DFT results

orthorhombic vanadium monoxide (VO) [Pmmn, orthorhombic]
functional: harmonic phonons in HSE06 (as a correction to r2SCAN's, with PBEsol+U's Born charges)
vibrational contribution to the entropy at T = 298 K at the HSE06 level: 33.8 J/(mol K)
CV (298 K, harmonic, HSE06): 39.0 J/(mol K)
HSE06 ratio of the top to the bottom of the first phonon gap (1 if gapless): 1.16
HSE06 hybrid-functional frequency of the top Gamma-point mode excluding the LO shift: 479 cm⁻¹
HSE06 imaginary soft-mode frequency (most negative value, 0 if none): 0 cm⁻¹
lowest HSE06 optical phonon frequency at Γ (negative if imaginary): 197 cm⁻¹
experimental value: VO (Fm-3m): standard entropy 39 J/(mol K) (298 K), heat capacity 45.4 J/(mol K) (298 K)

monoclinic MnGa4O8 [C2/m, monoclinic]
functional: harmonic phonons in HSE06 (as a correction to r2SCAN's, with PBEsol+U's Born charges)
vibrational contribution to the entropy at T = 298 K at the HSE06 level: 211 J/(mol K)
CV (298 K, harmonic, HSE06): 233 J/(mol K)
HSE06 ratio of the top to the bottom of the first phonon gap (1 if gapless): 1
HSE06 hybrid-functional frequency of the top Gamma-point mode excluding the LO shift: 806 cm⁻¹
HSE06 imaginary soft-mode frequency (most negative value, 0 if none): 0 cm⁻¹
lowest HSE06 optical phonon frequency at Γ (negative if imaginary): 112 cm⁻¹

rhombohedral Ga3VO7 [R3m, rhombohedral]
functional: harmonic phonons in HSE06 (as a correction to r2SCAN's)
vibrational contribution to the entropy at T = 298 K at the HSE06 level: 204 J/(mol K)
CV (298 K, harmonic, HSE06): 199 J/(mol K)
HSE06 ratio of the top to the bottom of the first phonon gap (1 if gapless): 1.02
HSE06 hybrid-functional frequency of the top Gamma-point mode excluding the LO shift: 1044 cm⁻¹
HSE06 imaginary soft-mode frequency (most negative value, 0 if none): 0 cm⁻¹
lowest HSE06 optical phonon frequency at Γ (negative if imaginary): 52 cm⁻¹

HZO (HfZrO4) [P-1, triclinic]
functional: harmonic phonons in HSE06 (as a correction to r2SCAN's)
vibrational contribution to the entropy at T = 298 K at the HSE06 level: 106.2 J/(mol K)
CV (298 K, harmonic, HSE06): 112.2 J/(mol K)
HSE06 ratio of the top to the bottom of the first phonon gap (1 if gapless): 1
HSE06 hybrid-functional frequency of the top Gamma-point mode excluding the LO shift: 766 cm⁻¹
HSE06 imaginary soft-mode frequency (most negative value, 0 if none): 0 cm⁻¹
lowest HSE06 optical phonon frequency at Γ (negative if imaginary): 108 cm⁻¹

chalcopyrite CdGeP2 [I-42d]
functional: harmonic phonons in HSE06 (as a correction to r2SCAN's)
vibrational contribution to the entropy at T = 298 K at the HSE06 level: 117.6 J/(mol K)
CV (298 K, harmonic, HSE06): 88.4 J/(mol K)
HSE06 ratio of the top to the bottom of the first phonon gap (1 if gapless): 1.18
HSE06 hybrid-functional frequency of the top Gamma-point mode excluding the LO shift: 394 cm⁻¹
HSE06 imaginary soft-mode frequency (most negative value, 0 if none): 0 cm⁻¹
lowest HSE06 optical phonon frequency at Γ (negative if imaginary): 67 cm⁻¹
experimental value: standard entropy 135.6 J/(mol K)

zincblende GeSi
functional: harmonic phonons in HSE06 (as a correction to r2SCAN's)
vibrational contribution to the entropy at T = 298 K at the HSE06 level: 48.8 J/(mol K)
CV (298 K, harmonic, HSE06): 42.6 J/(mol K)
HSE06 ratio of the top to the bottom of the first phonon gap (1 if gapless): 1.41
HSE06 hybrid-functional frequency of the top Gamma-point mode excluding the LO shift: 422 cm⁻¹
HSE06 imaginary soft-mode frequency (most negative value, 0 if none): 0 cm⁻¹
lowest HSE06 optical phonon frequency at Γ (negative if imaginary): 422 cm⁻¹
experimental value: Si0.5Ge0.5 (diamond-type random alloy, Fd-3m): highest zone-centre phonon 490 cm⁻¹ (film, 300 K, Raman scattering)

trigonal Al4V2O9 [P-3c1, trigonal]
functional: harmonic phonons in HSE06 (with PBEsol+U's Born charges)
vibrational contribution to the entropy at T = 298 K at the HSE06 level: 184 J/(mol K)
CV (298 K, harmonic, HSE06): 253 J/(mol K)
HSE06 ratio of the top to the bottom of the first phonon gap (1 if gapless): 1
HSE06 hybrid-functional frequency of the top Gamma-point mode excluding the LO shift: 825 cm⁻¹
HSE06 imaginary soft-mode frequency (most negative value, 0 if none): 0 cm⁻¹
lowest HSE06 optical phonon frequency at Γ (negative if imaginary): 112 cm⁻¹

orthorhombic Ca3PtP2 [Pnma, orthorhombic]
functional: HSE06, harmonic
vibrational contribution to the entropy at T = 298 K at the HSE06 level: 198.0 J/(mol K)
HSE06 ratio of the top to the bottom of the first phonon gap (1 if gapless): 1
HSE06 hybrid-functional frequency of the top Gamma-point mode excluding the LO shift: 294 cm⁻¹
HSE06 imaginary soft-mode frequency (most negative value, 0 if none): 0 cm⁻¹
lowest HSE06 optical phonon frequency at Γ (negative if imaginary): 52 cm⁻¹
first moment of the normalized HSE06 phonon DOS: 173 cm⁻¹